DFT results

tetragonal Mg4MnTe4Se (I-4, No. 82)
functional: DFT-HSE06
remark: the magnetic order is undecided
maximum on-site magnetic moment: 4.53 Bohr magnetons
μ_0M_s: 0.00 T
min(E_non-FM) − EFM: 0.0 meV per magnetic atom

La2AgAlS5 (Cmc21)
functional: DFT-r2SCAN
wavenumber of the most intense infrared band: 205 cm⁻¹
maximum IR mode intensity: 752 km/mol
infrared intensity sum: 4678 km/mol
maximum polar LO phonon wavenumber: 475 cm⁻¹

Sr2Ga2O5 (Ima2)
functional: DFT-r2SCAN
net spin moment: 0.00 Bohr magnetons per atom

Ba4Ta2O9 (0001) [P63/m]/HfO2 (101) [P42/nmc] heterojunction
functional: r2SCAN+rVV10 with HSE06 band edges
VBO (film − the substrate): -0.31 eV
CBO (film − the substrate): -1.02 eV

Na2CdSnSeS3 (P1)
functional: r2SCAN+D3(BJ)
electron effective mass: 0.31 mₑ

orthorhombic Y2CuAg (Amm2, No. 38)
functional: DFT-r2SCAN
CIE L*: 81
CIELAB a*: 3
CIELAB yellow-blue coordinate b*: 14
C* (CIELAB color): 15

orthorhombic Y2Se3 (Fddd, No. 70)
functional: r2SCAN+rVV10
remark: without LO-TO splitting
highest optical phonon frequency at Γ: 232 cm⁻¹

cubic Sc2RhGa (Fm-3m, No. 225)
functional: r2SCAN+rVV10
elastic shear modulus: 44 GPa
Young's modulus (Y): 117 GPa

tetragonal LaCoNiP2 (I-4m2, No. 119)
functional: DFT-r2SCAN
net spin moment: 0.34 Bohr magnetons per atom

tetragonal TmRu2Si2 (I4/mmm, No. 139)
functional: DFT-r2SCAN
reflectivity at 450 nm: 39 %
reflectivity at 550 nm: 46 %
reflectivity at 633 nm: 46 %
reflectivity at 650 nm: 46 %

PbI2 (0001) [P63mc] [4H polytype]/MgB9N (0001) [R-3m] heterojunction
functional: r2SCAN+rVV10 with HSE06 band edges
VBO (film − the substrate): -1.08 eV
CBO (film − the substrate): -1.23 eV

TlLaMgTe3 (Cmcm)
functional: r2SCAN+rVV10
average atomic basin volume of thallium from Bader analysis: 33.1 Å³
average atomic basin volume of lanthanum from Bader analysis: 23.5 Å³
average atomic basin volume of magnesium from Bader analysis: 7.2 Å³
average atomic basin volume of tellurium from Bader analysis: 49.2 Å³

rhombohedral LiYSe2 (R-3m, No. 166)
functional: DFT-r2SCAN
bulk modulus B: 44 GPa

cubic Ti3ZnN (Pm-3m, No. 221), Cu as a dilute alloying solute
functional: DFT-r2SCAN
remark: it replaces Zn; with a chemical potential of -0.54 eV for the replaced atom
solution energy referenced to the solute's elemental chemical potential: -0.10 eV

TiAlO3 (P-1, No. 2), configurationally random alloy
functional: r2SCAN+U
mean nearest-neighbour Ti–O distance: 2.05 angstrom
mean nearest-neighbour Al–O distance: 1.95 angstrom

rhombohedral PbSnTe2 (R3m, No. 160), substitutional F on the Te site, Wyckoff site 3a, (x, y, z) = (0, 0, 0.77), atomic chemical potentials minimizing the defect formation energy
functional: r2SCAN+rVV10 with HSE06 band edges
defect formation energy E^f for a mid-gap Fermi level: 1.04 eV

tetragonal AlPt5P (P4/mmm, No. 123)
functional: TM
DOS near EF (about ±0.2 eV): 0.141 states/eV per atom

K2RhPu3O12 (P1)
functional: r2SCAN+U
net spin moment: 0.28 Bohr magnetons per atom

Mg3Sb2 (C2/m), temperature: 300
functional: Boltzmann equation in PET-MAD, on a structure that the potential relaxed and DFT didn't
coherence fraction κC/κL at 300 K (MLIP, BTE): 43.62 %
4ph share of the total scattering rate of heat-carrying phonons at 300 K (phonon BTE with an ML potential): 10.3 %
Λ50 at 300 K (phonon BTE, MLIP): 7.0 nm
κL along a at 300 K (MLIP, BTE): 0.65 W/(m·K)
MLIP-BTE κl ∥ b at 300 K: 0.63 W/(m·K)
lattice thermal conductivity along [001] at 300 K obtained by solving the BTE with MLIP force constants: 0.55 W/(m·K)
experiment: Mg3Sb2 (P-3m1): thermal conductivity 1.55 W/(m K) (single crystal, in the basal plane, steady state below 300 K), thermal conductivity 2.08 W/(m K) (295 K)

tetragonal RbHCl2(213) slab (I4/mcm, No. 140)
functional: DFT-r2SCAN
specific surface energy: 0.16 J m-2

chalcopyrite ZnSiAs2, positive charge carriers (holes)
functional: HSE06 + spin-orbit coupling
Seebeck coefficient at 300 K and a carrier concentration of 1e+18 cm⁻³: 391 μV K⁻¹
Seebeck coefficient at 300 K and a carrier concentration of 1e+19 cm⁻³: 222 μV K⁻¹
Seebeck coefficient at 300 K and a carrier concentration of 1e+20 cm⁻³: 108 μV K⁻¹
Seebeck coefficient at 300 K and a carrier concentration of 1e+21 cm⁻³: 41 μV K⁻¹

rhombohedral Pd3Cu2AgIn2 (R3m, No. 160)
functional: DFT-r2SCAN
D_calc: 10.40 g/cc
mean nearest-neighbour distance: 2.701 angstrom
unit-cell edge length a: 4.454 angstrom
length of lattice vector c: 21.86 angstrom
mean first-shell distance at the Cu site: 2.834 angstrom

monoclinic Y2Ag2TeSe3 (Cm, No. 8)
functional: r2SCAN + spin-orbit coupling
S_undoped(600 K) with DOS scattering: 128 μV K⁻¹
S_undoped(900 K) with DOS scattering: 91 μV K⁻¹

RbLuPo2 (R-3m)
functional: DFT-HSE06
theoretical band-gap energy: 1.76 eV